Measured properties

| formula | cell volume V [Å³], measured |
|---|---|
| CaSb10S6O10 (C2/c, Z = 4, diffraction) | 2145 |
| Co2VSi (Heusler, Fm-3m, Z = 4) | 181 |
| As2O5 (P212121, 28 atoms per cell, diffraction) | 337.9 |
| U3As4 (Th3P4 type, I-43d, Z = 4) | 615.6 |
| Sm3S4 (I-43d, 28 atoms per cell, stoichiometric composition) | 617.6 |
| Sn (white tin, tetragonal, I41/amd, 4 atoms per cell) | 108.2 |
| CrGe (FeSi type (B20), P213, 8 atoms per cell) | 109.8 |
| Sb (R-3m, hexagonal axes, 6 atoms per cell, diffraction) | 180.8 |
| K4OBr2 (anti-K2NiF4 type, I4/mmm, Z = 2) | 437.5 |
| Li3SmBi2 (P-3m1, Z = 1, 200 K, diffraction) | 137.3 |
| Cr2O3 (R-3c, hexagonal axes, 30 atoms per cell, diffraction) | 289.5 |
| N2H10HgC6S4Br2 (P-1, Z = 2, 293 K, diffraction) | 701.2 |
| C9H7N4 (P-1, Z = 2, 294 K, diffraction) | 415.5 |
| FeTe (P4/nmm, 4 atoms per cell, 295 K, powder X-ray diffraction) | 91.79 |
| KTb2CuS4 (Cmcm, 32 atoms per cell, diffraction) | 730.3 |
| Ga6La (Ga6Pu type, P4/nbm, Z = 2) | 285.7 |